Simulation summary

[BEEF-vdW] Ni4Pt4Fe5 (I4/m), at 2 GPa: calculated electronic band gap = 0.00 eV
[r²SCAN+rVV10] ZrHfN2O (I4mm): calculated electronic band gap = 2.20 eV
[DFT-r2SCAN] Ga3CoLu2 (P-3m1): calculated electronic band gap = 0.00 eV
[r²SCAN+rVV10] Ni3Cu (Fmmm): calculated electronic band gap = 0.00 eV
[DFT-HSE06] RbHTe (Amm2): calculated electronic band gap = 1.14 eV
[DFT-HSE06] V2O5 (Pnma): calculated electronic band gap = 3.60 eV [observed: V2O5 (orthorhombic alpha-V2O5, Pmmn): optical gap = 2.47 eV (powder, UV-Vis absorption)]
[HSE03] Zn4AsPN6 (Cm), -1% biaxial strain in the (010) plane: calculated electronic band gap = 3.41 eV
[DFT-HSE06] Ga5Al3Ca2 (Amm2): calculated electronic band gap = 0.00 eV